{"formula": "rock-salt BaS", "sg": "Fm-3m", "case": "+1.5% biaxial strain in the (111) plane", "xc": "GLLB-SC", "calculated electronic band gap [eV]": 4.40, "observed": "unstrained BaS (Fm-3m): band gap = 3.88 eV"}
{"formula": "MgSr2P2", "sg": "Cmc21, no. 36", "xc": "r2SCAN+rVV10", "calculated electronic band gap [eV]": 1.61}
{"formula": "PdCu2H2", "sg": "I4/mmm, no. 139", "xc": "GGA-PBE", "calculated electronic band gap [eV]": 0.00}
{"formula": "Si2I2Br3", "sg": "P-1", "xc": "HSE06", "calculated electronic band gap [eV]": 3.31}
{"formula": "K2Rb4Cs3As3", "sg": "P-3m1, no. 164", "xc": "r2SCAN+rVV10", "calculated electronic band gap [eV]": 1.40}
{"formula": "zinc-blende GaP", "sg": "F-43m", "case": "-1.5% biaxial strain in the (001) plane", "xc": "GW (G0W0@PBE)", "calculated electronic band gap [eV]": 1.90, "observed": "unstrained GaP (F-43m): band gap = 2.26 eV (300 K)"}
{"formula": "MoTiAs2", "sg": "P21/m, no. 11", "xc": "r²SCAN", "calculated electronic band gap [eV]": 0.00}
{"formula": "LiGe2As3", "sg": "Cc", "xc": "GW (G0W0@r2SCAN)", "calculated electronic band gap [eV]": 0.82}
{"formula": "AuCsP", "sg": "C2/m, no. 12", "xc": "HSE06 with spin-orbit coupling", "calculated electronic band gap [eV]": 0.75}
{"formula": "TiSiO4", "sg": "Pmma, no. 51", "xc": "TPSS", "calculated electronic band gap [eV]": 3.41}
{"formula": "ZrCaTeO6", "sg": "P321, no. 150", "xc": "HSE06", "calculated electronic band gap [eV]": 5.13}
{"formula": "SnRbSb", "sg": "Imm2, no. 44", "xc": "r2SCAN+rVV10", "calculated electronic band gap [eV]": 0.66}
{"formula": "MoTl2O4", "sg": "Fddd, no. 70", "xc": "HSE06", "calculated electronic band gap [eV]": 3.68}
{"formula": "zincblende ZnS", "sg": "F-43m, no. 216", "xc": "PBE0@PBE", "calculated electronic band gap [eV]": 4.15, "observed": "band gap = 3.8 eV (zincblende, direct)"}
{"formula": "MnCrSi2N4", "sg": "P21", "xc": "r2SCAN+rVV10", "calculated electronic band gap [eV]": 0.32}
{"formula": "rocksalt KBr", "xc": "HSE06@PBE", "calculated electronic band gap [eV]": 5.52, "observed": "band gap = 7.4 eV"}
{"formula": "wurtzite BN", "xc": "r²SCAN", "calculated electronic band gap [eV]": 5.72, "observed": "BN (hexagonal, P63/mmc): band gap = 5.97 eV (bulk)"}
{"formula": "CdTe", "xc": "HSE06", "calculated electronic band gap [eV]": 1.60, "observed": "band gap = 1.43 eV (zincblende, 298 K)"}
{"formula": "LiAg", "sg": "Pm-3m", "case": "on the lattice of MgAg", "xc": "GGA-PBEsol", "calculated electronic band gap [eV]": 0.00}
{"formula": "HgIn4P4S", "sg": "R3m", "xc": "HSE06 with spin-orbit coupling", "calculated electronic band gap [eV]": 1.13}
{"formula": "Hg4Ni", "sg": "Im-3m, no. 229", "xc": "r²SCAN", "calculated electronic band gap [eV]": 0.00}
{"formula": "MoTeSe", "sg": "P63mc, no. 186", "xc": "HSE06+D3", "calculated electronic band gap [eV]": 0.88}
{"formula": "HgRb2Te2", "sg": "Cmc21, no. 36", "xc": "GW (G0W0@r2SCAN)", "calculated electronic band gap [eV]": 1.39}
{"formula": "Ga4Sc2AlInO12", "sg": "P1", "xc": "GGA-PBE", "calculated electronic band gap [eV]": 2.66}
{"formula": "B1 CaSe", "xc": "LDA", "calculated electronic band gap [eV]": 1.78, "observed": "band gap = 3.85 eV (NaCl structure, 2 K, indirect, X-Gamma)"}
{"formula": "sulvanite NbCu3Se4", "xc": "GGA-PBEsol", "calculated electronic band gap [eV]": 1.33, "observed": "band gap = 2.14 eV (powder, optical absorption)"}
{"formula": "ordered Mg0.5Hg0.5S", "sg": "P-4m2, no. 115", "case": "ε_biax = -2.4% in the (001) plane", "xc": "GW (G0W0@PBE)", "calculated electronic band gap [eV]": 1.97}
{"formula": "half-Heusler MgCuSb", "sg": "F-43m", "case": "+0.75% biaxial strain in the (001) plane", "xc": "GGA-PBEsol", "calculated electronic band gap [eV]": 0.00}
{"formula": "BCT-ZnO", "xc": "HSE06", "calculated electronic band gap [eV]": 2.54, "observed": "ZnO (phase not stated): band gap = 3.2 eV (probably optical gap)"}
{"formula": "IBr2Cl", "sg": "P21/m, no. 11", "xc": "rev-vdW-DF2", "calculated electronic band gap [eV]": 1.33}
{"formula": "Sr2SiSe4", "sg": "P21, no. 4", "xc": "GGA-PBE", "calculated electronic band gap [eV]": 2.39}
{"formula": "chalcopyrite MgSiAs2", "xc": "HSE06", "calculated electronic band gap [eV]": 1.80, "observed": "optical gap = 1.83 eV (at an unstated temperature)"}